Reported measurements

| composition | cell volume V [Å³], experimental |
|---|---|
| LiHoP4O12 (C2/c, Z = 4, 293 K, diffraction) | 886.5 |
| YbGa4 (C2/m, 10 atoms per cell, 293 K, diffraction) | 199.6 |
| K3Co(NO2)6 (Fm-3, 88 atoms per cell) | 1144 |
| Rb4GeP4Se12 (Pca21, 84 atoms per cell, 293 K, diffraction) | 2535 |
| BiPd3 (Pmma, Z = 4, cell quoted from ICSD entry 58839) | 267.7 |
| NaTl (NaTl type, Fd-3m, 16 atoms per cell, 300 K, average of four tabulated values) | 416.3 |
| AlAs (zinc blende, F-43m, Z = 4) | 180.9 |
| MoC (B_h, P-6m2, 2 atoms per cell) | 20.58 |